Computed values

Compound	Space group	System	Functional	Remark	Calculated VBM–CBM gap [eV]	lab value
Li2AgPO4	No. 121	-	r²SCAN	-	2.7	-
Na4Mg3H10	No. 139	-	HSE06	-	4.0	-
C21H15NO3	No. 2	-	HSE06	-	2.8	-
Li2PbO3 (lithium metaplumbate)	No. 15	-	HSE06	-	2.3	-
Y2Ag2Se3S	Cm	-	r²SCAN0	-	3.7	-
CdZnSeS	No. 160	-	HSE06+D3	-	1.7	Cd0.5Zn0.5S0.5Se0.5 (wurtzite, P63mc): band gap 2.43 eV (film, 300 K, optical transmission)
MgCdZnSe3	No. 1	-	HSE06	-	2.5	-
Er4I5	No. 12	-	HSE06	4f levels left out	0.0	-
Ba6As2PN	No. 14	-	HSE06	-	1.2	-
chalcopyrite-type zinc germanium phosphide	-	at the r2SCAN geometry	an optimally tuned hybrid with spin-orbit coupling	-	1.9	band gap 2.2 eV
MgCd2Te3	No. 9	-	HSE06	-	2.1	-
InxSb1−xP (x = 0.945)	No. 216	disordered solid solution	HSE06	-	0.7	-
CsLiGeF6	No. 149	biaxially strained by -3% in the (0001) plane	r²SCAN+rVV10	-	7.1	-
Sr2Rh4NiP3	No. 115	biaxially strained by +2% in the (100) plane	vdW-DF2	-	0.0	-
LuFeBr	No. 164	-	HSE06	-	0.0	-
Cs3RhH6	No. 225	-	HSE06	-	4.3	-
NiCo16FeS16	P4/mmm	-	HSE06	-	0.0	-
Cs3CeY3Se8	No. 166	-	HSE06	-	2.0	-
RbAgSe	No. 129	at the lattice parameters of RbNaSe	HSE06	-	1.4	-
Au3SnSb	No. 11	-	r²SCAN+rVV10	-	0.0	-
Ba3ZnSb2O9	No. 194	-	r²SCAN+rVV10	-	3.2	-
CaCu3B	P4mm	-	HSE06	-	0.0	-
Al4PAs2Sb	No. 160	-	r²SCAN	-	0.7	-
UGeSe	No. 139	[001] axis strained uniaxially by +1.5%	HSE06	-	0.0	-
Ba2PtZrO6	No. 225	-	HSE06	-	3.3	-
K2NaBAs2	C2/m	-	HSE06	-	2.1	-
Y2Pd3Au4	No. 63	spin-unpolarized	r²SCAN	-	0.0	-
CuTaS3	No. 62	-	HSE06	-	1.1	optical gap 1.0 eV (roughly, at an unstated temperature, by diffuse reflectance, on a powder)
Ca2MnSe3	No. 63	FM ordering	GW (G0W0 from HSE06)	-	3.0	-
NaAuBaSe2	No. 13	at the lattice parameters of NaAuPbSe2	r²SCAN	-	2.2	-
In2CrTe4	No. 12	-	HSE06+D3	-	0.0	-
ZnPt3O6	Cmmm	-	GW (G0W0 from r²SCAN)	-	1.2	-